| crystal | symmetry | case | method | remark | result | experiment |
|---|---|---|---|---|---|---|
| C₁₈H₁₇Cl₂NO₅ | #1 | - | r2SCAN+rVV10 | - | distance to the next valence band 0.63 eV | - |
| NaPtPS4 | I4/mcm | at 1.5 GPa | HSE06 | - | calculated band gap 2.48 eV | - |
| ScNbP₂ | #123 | - | PBEsol+DMFT | - | largest lasting moment of a d shell in the paramagnet 0.177 μB; largest instantaneous moment of a d shell 1.750 μB; mass enhancement of the quasiparticles 1.103 | - |
| Sr2CrTaO6 | P4/mcc | - | LAK | not the ground state | net moment 0.30 μB per atom | - |
| Al-terminated Ti₂AlN (0001) covered by AgMg (110) | - | - | r2SCAN+rVV10 | - | work of separation 2.30 J/m²; work of adhesion (at most twice the metal's surface energy) 2.18 J/m²; contact angle 0 degrees; spacing 2.26 Å | - |
| LaMgSi₃ | #63 | - | r²SCAN | - | plasma frequency 3.64 eV; rms Fermi velocity 4.84 ×10⁵ m/s; resistivity times mean free path 19.7 ×10⁻¹⁶ Ω m²; lowest plasma frequency 3.03 eV; highest plasma frequency 4.43 eV; resistivity times mean free path along best axis 14.0 ×10⁻¹⁶ Ω m² | - |
| Cr₂NbV₃(PO₄)₆ | #1 | - | r2SCAN+U | - | elastic constant (C24) 10.2 GPa; elastic constant (C25) -7.4 GPa; elastic constant (C26) 11.0 GPa; elastic constant (C34) 5.9 GPa; elastic constant (C35) -13.6 GPa; elastic constant (C36) 5.2 GPa | - |
| La₆YIn₅ | #65 | - | r²SCAN | - | mean spins with what they induce (Y) 1.6 μB | - |
| K4La6OsI14 | P4/mnc | - | r2SCAN+rVV10 | - | mean Bader basin volume (K) 23.6 Å³; mean Bader basin volume (La) 24.2 Å³; mean Bader basin volume (Os) 39.2 Å³; mean Bader basin volume (I) 53.7 Å³ | - |
| Sm₄GaSbS₉ | #41 | - | r2SCANh | - | lattice constant a 13.681 Å; lattice constant b 14.076 Å; lattice constant c 14.322 Å | a = 13.64, b = 13.983, c = 14.166 Å (293 K, diffraction, on the paper's own axes) |
| CaZnTi₂O₆ | #15 | - | r²SCAN | - | elastic constant (C11) 152 GPa; elastic constant (C12) 63.3 GPa; elastic constant (C13) 51.3 GPa; elastic constant (C22) 119 GPa; elastic constant (C23) 66.2 GPa; elastic constant (C33) 165 GPa | - |
| tetragonal BaTiO₃ (110) grown on rhombohedral SrZrN₂ (101̄4) | - | - | r2SCAN+rVV10 with HSE06 band edges | - | valence offset (film less substrate) -2.60 eV; conduction offset (film less substrate) -0.46 eV | - |